NaNbOCl₄ (P1, No. 1) by rev-vdW-DF2 → exfoliation energy 10.6 meV/Å²
Tl₂CdSnSe₄ (I-42m, No. 121) by HSE06 → calculated energy gap 1.11 eV; vs experiment: band gap 1.32 eV (300 K, optical absorption)
Nb (Im-3m, No. 229) by PBEsol → atomic volume 17.5 A^3/atom; vs experiment: volume 17.98 Å³/atom (diffraction)
HBr2 (P21/c) by HSE06 → calculated direct gap Eg^dir 3.52 eV
KLi(N₃)₂ (I4/mcm, No. 140) by PBEsol → density 1.77 g/cm3
Na₂SnBi (P4/mmm, No. 123), wavelength: 633, thickness: 10 by PBEsol → a* (+ red, − green) -2, b* color value (+ yellow, − blue) -1, C*ab 3, integrated solar absorptance A_sol of an optically flat surface 23 %, hyperbolic bandwidth 0.75 eV
CsRbSe (P4/nmm, No. 129) by full matrix elements in PBEsol, on HSE06's bands → μn computed using full matrix elements 49 cm² V⁻¹ s⁻¹
NaBaFe₂O₆ (R-3m, No. 166) by r2SCAN+U → density 4.97 g/cm3
W₃S₄Se₂ (Cm, No. 8), two-dimensional (2D) nanosheet, 2 ML by PBE+D3(BJ) → average nearest-neighbor distance 2.436 Å, distance between the outermost atomic planes 9.502 Å, mean layer spacing 6.185 Å
C40 CrSi₂ by PBE → bulk modulus 196 GPa; vs experiment: bulk modulus 172 GPa (single crystal)
BaCa(CO₃)₂ (P6₃/m, No. 176) by r2SCAN → ΔHf -2.42 eV atom⁻¹
Li₆NiCl₈ (Fm-3m, No. 225) by r2SCAN+U → bulk modulus 31 GPa